We ran r2SCAN+rVV10 and r2SCAN on monoclinic CaGeTe₂ (space group Pm, monoclinic) (remark: signs depend on the cell's orientation) and found that its piezoelectric modulus e11 is -0.55 C/m², its piezoelectric modulus e12 is 0.20 C/m², its piezoelectric modulus e13 is -0.24 C/m², its piezoelectric modulus e15 is 0.00 C/m², its piezoelectric modulus e24 is 0.37 C/m² and its piezoelectric modulus e26 is -1.35 C/m². We ran HSE06 hybrid DFT on C vacancy in T2-MgAl2C2 (space group P-3m1) and found that its (+2/+1) double donor level above the valence band is 1.70 eV, its (+2/+1) double donor level below the conduction band is 0.79 eV, its (+1/0) donor level above the valence band is 1.88 eV, its (+1/0) donor level below the conduction band is 0.61 eV, its (0/−1) acceptor level above the valence band is 2.10 eV and its (0/−1) acceptor level below the conduction band is 0.39 eV. We ran r2SCAN meta-GGA on B2 cadmium oxide and found that its ε2^inter(3 eV) is 3.8 and its ε2^inter(5 eV) is 3.9. We ran HSE06 hybrid DFT on Ni incorporated on the Ir sublattice (Ni_Ir) in L10 VIr (1 in 16) (remark: doubtful: the cells may differ in a second way, such as a distortion that only some of them made, so their differences needn't come from the stated change) and found that its energy of substitution is 0.42 eV. We ran DFT (PBE) on cubic Cr₂₃C₆ (space group Fm3̄m, cubic) and found that its ΔEf is -0.08 eV/atom. In the lab, it shows a formation enthalpy of -289.9 kJ/mol (298 K, adiabatic oxygen combustion calorimetry). When CB electrons in cubic Cu₃N (copper nitride) (space group Pm3̄m, cubic) is calculated with HSE06 + spin-orbit coupling, the thermopower at 600 K for a doping level of 1e+18 cm⁻³ is -539 μV/K, the thermopower at 600 K for a doping level of 1e+19 cm⁻³ is -343 μV/K, the thermopower at 600 K for a doping level of 1e+20 cm⁻³ is -160 μV/K and the thermopower at 600 K for a doping level of 1e+21 cm⁻³ is -45 μV/K. When monoclinic PbZnSSe (space group Cm, monoclinic) is calculated with MACE-MPA-0 (machine-learned potential), the volume is 27.4 Å^3/atom. When the (111) surface of Ra2Sn (space group Fm-3m) is calculated with r2SCAN meta-GGA, the surface ionization potential (IP) is 2.06 eV. We ran r2SCAN meta-GGA on monoclinic Na₂RuOsO₆ (space group P2₁/c, monoclinic) and found that its mean Bader atomic volume of sodium is 7.4 Å3, its mean Bader atomic volume of ruthenium is 10.1 Å3, its mean Bader atomic volume of osmium is 10.3 Å3 and its mean Bader atomic volume of oxygen is 12.0 Å3. When triclinic Hf₈Ti₁₅OsO₄₈ (space group P1, triclinic) (pH: 7) is calculated with a Pourbaix diagram (r2SCAN, with tabulated energies of ions and oxides), the aqueous decomposition free energy ΔG_pbx at 1.23 V and pH 7 is 0.05 eV/atom, the fraction of non-O, non-H atoms dissolved or released as gas at pH 7 and 1.23 V is 4 % and the PBR based on oxygen-containing solid products (pH 7, 1.23 V) is 0.9. When trigonal NaLaMgH₆ (space group P3, trigonal) is calculated with r2SCAN meta-GGA, the effective mass of holes in the a–b plane is 3.4 m_0 and the mh* (∥ c) is 0.38 m_0. We ran r2SCAN with HSE06 band edges on the crystalline Mo₃TiN₄/amorphous HfSiO₄ interface, with 7 interfacial O atoms per nm² (remark: a learned potential made the glass; doubtful) and found that its Schottky barrier height for holes is 2.89 eV. We ran DD-RSH-CAM on an interstitial H atom (Hᵢ) in monoclinic MgGa₄O₇ (space group C2/c, monoclinic) and found that its (+1/−1) transition level above the valence band is 5.95 eV and its (+1/−1) transition level below the conduction band is 0.54 eV. When La(111)/Sr-terminated SrHfO₃(010) (orthorhombic perovskite structure) is calculated with r2SCAN+rVV10 (remark: this method failed a lab check: a work of adhesion's change between two substrates), the interface separation energy is 1.35 J m⁻² and the work of adhesion (capped at twice the metal surface energy) is 1.35 J m⁻². When monoclinic SrMg₆Zn₃ (space group P2₁/m, monoclinic) is calculated with r2SCAN meta-GGA, the electronic density of states at the Fermi level N(EF) is 0.39 per eV per atom. When trigonal Sr₃NiIr₂O₉ (space group P3̄m1, trigonal) is calculated with r2SCAN+U, the (ρλ)_max (worst transport axis) is 114 ×10⁻¹⁶ Ω m² and the spin polarization of the current is -100 %. We ran r2SCAN + spin-orbit coupling on rhombohedral Ba₂NCl (space group R3m, rhombohedral) and found that its magnitude of the valence-band spin splitting is 20 meV, its valence-band spin-splitting coefficient α is 0.10 eV Å and its spin splitting of the conduction band is 0.00 meV. When orthorhombic FeI₂F₂ (space group Cmmm, orthorhombic) is calculated with r2SCAN+U+rVV10, the Fermi-level density of states g(EF) in the presence of SOC is 0.12 per eV per atom. When a P vacancy (V_P) in orthorhombic ZnSiAsP (space group I2₁2₁2₁, orthorhombic) is calculated with r2SCAN with HSE06 band edges, the N_unpaired (q = +1) is 0.00, the N_unpaired (q = 0) is 1 and the N_unpaired (q = -1) is 0.00. We ran r2SCAN meta-GGA on tetragonal SrCaSn₂ (space group P4/mmm, tetragonal) and found that its L* is 78, its a* coordinate in CIELAB color space is 5, its b* is 14 and its CIELAB chroma C* is 14. When La3Ni4Ga7 (space group C2/m) is calculated with r2SCAN meta-GGA, the ε2^inter(3 eV) is 13 and the ε2^inter(5 eV) is 8.0. When monoclinic AgRhPuO₆ (space group C2/c, monoclinic) is calculated with r2SCAN meta-GGA, the ΔEf is -1.46 eV/atom. We ran r2SCAN meta-GGA on monoclinic Li₄Ca₂MgSi₂N₆ (space group C2/m, monoclinic) (at 300 K) and found that its phonon thermal conductivity (κph) is 7.2 W/m·K, its lattice thermal conductivity κl in the absence of isotopic disorder is 7.4 W/m·K, its lattice thermal conductivity of a polycrystal with 100 nm grains is 5.5 W/m·K, its lattice component of thermal diffusivity is 2.7 mm²/s, its volumetric specific heat at constant volume is 2.67 MJ/(m³ K) and its anharmonic phonon line width in % of frequency (heat-capacity-weighted average) is 2.3. We ran r2SCAN+U on monoclinic Ca₃ZnCoO₆ (space group C2/c, monoclinic) and found that its elastic stiffness C46 is -6.9 GPa.